DFT results

| Crystal | Space group | System | Method | Remark | Result | expt. |
|---|---|---|---|---|---|---|
| C2H12F6N6Ti | C2/m | - | r2SCAN0 | - | computed direct gap Eg,dir 5.512 eV | - |
| Pb2CdSeTe2 | P3m1 | - | HSE06 | - | computed direct gap Eg,dir 1.208 eV; harmonic average of the effective mass of holes over crystal directions 0.538 m₀ | - |
| LaCu5F8 | I-4m2 | - | r2SCAN+rVV10+SOC | - | computed direct gap Eg,dir 1.130 eV | - |
| cubic zinc(II) selenide | - | +5.4% shear, axes [110] and [001] | TASK | - | computed direct gap Eg,dir 2.653 eV | unstrained ZnSe (zincblende, F-43m): band gap 2.7 eV (298 K) |
| CGe | C2/m | - | HSE06 | - | computed direct gap Eg,dir 1.949 eV | - |
| CsAgPtF6 | P312 | - | HSE06 | - | computed direct gap Eg,dir 4.109 eV | - |
| Ca4Zr3PbO12 | Im-3m | - | r2SCANh | - | computed direct gap Eg,dir 4.435 eV | - |
| Al2BAs3 | I-4m2 | under biaxial strain of -1.5% in the (001) plane | PBEsol | - | computed direct gap Eg,dir 0.851 eV | - |
| UCu2P2O10 | C2/m | under biaxial strain of +3% in the (010) plane, other dimensions fixed | HSE03 | - | computed direct gap Eg,dir 3.443 eV; maximum spin magnetic moment on a single atom 0.784 μB | - |
| KAlSe2 | I-42d | at 6 GPa | GW (G0W0@r2SCAN) | - | computed direct gap Eg,dir 4.512 eV | - |
| tin(II) selenide (SnSe) | Cmcm | in the unit cell of PbSe | rev-vdW-DF2 | - | computed direct gap Eg,dir 0.493 eV | unstrained SnSe (Pnma): smallest direct gap 1.3 eV |
| Pb2Sn2SeTe3 | R3m | under biaxial strain of +0.5% in the (0001) plane | PBEsol0 | doubtful: the cells may differ in a second way, such as a distortion that only some of them made, so their differences needn't come from the stated change | computed direct gap Eg,dir 0.961 eV | - |
| TaRuP | F-43m | in the unit cell of TaRuAs | DSH | - | computed direct gap Eg,dir 1.569 eV | - |
| C3H3BrN2O3 | P21/m | - | optB88-vdW | - | computed direct gap Eg,dir 3.128 eV | - |
| ilmenite-type LN | - | under biaxial strain of +1% in the (0001) plane | HSE06 | - | computed direct gap Eg,dir 5.472 eV | unstrained LiNbO3 (R3c): smallest direct gap 3.8 eV (single crystal, optical absorption) |
| Bi2Te5 | Fdd2 | - | PBE0-1/3 | - | computed direct gap Eg,dir 1.900 eV | - |
| Al2B3N5 | Imm2 | under biaxial strain of +1% in the (001) plane | HSE06 | - | computed direct gap Eg,dir 4.590 eV | - |
| Sc4InAl2N7 | R-3m | at 1.5 gigapascals | HSE06 | - | computed direct gap Eg,dir 2.766 eV | - |
| Sb2AsSe2 | C2/m | two-dimensional (2D) nanosheet, layer count 1 | rVV10 | - | computed direct gap Eg,dir 0.610 eV | - |
| tantalum(V) oxide (Ta2O5) | C2/m | - | HSE06 | doubtful: a label or description may not fit the structure that was computed | computed direct gap Eg,dir 4.356 eV | Ta2O5 (Amm2): band gap 4.0 eV (powder, diffuse reflectance) |
| Li2MgZnH6 | R3 | at 6 gigapascals | N12 | - | computed direct gap Eg,dir 3.322 eV | - |
| BeO | F-43m | (110) surface, 13.4 Å film | HSE06 | - | computed direct gap Eg,dir 7.421 eV | bulk BeO (wurtzite, P63mc): band gap 10.6 eV |
| Be2CuInS4 | I-42m | - | GW (G0W0@PBEsol) | - | computed direct gap Eg,dir 2.549 eV | - |
| 3R-indium(II) selenide | - | uniaxial strain ε = +1% along [1-100] | HSE06+D3 | - | computed direct gap Eg,dir 1.135 eV; strain energy per atom 0.546 meV/atom; axial stress under uniaxial loading (tensile positive) 0.581 GPa | unstrained InSe (rhombohedral, R3m): smallest direct gap 1.35 eV |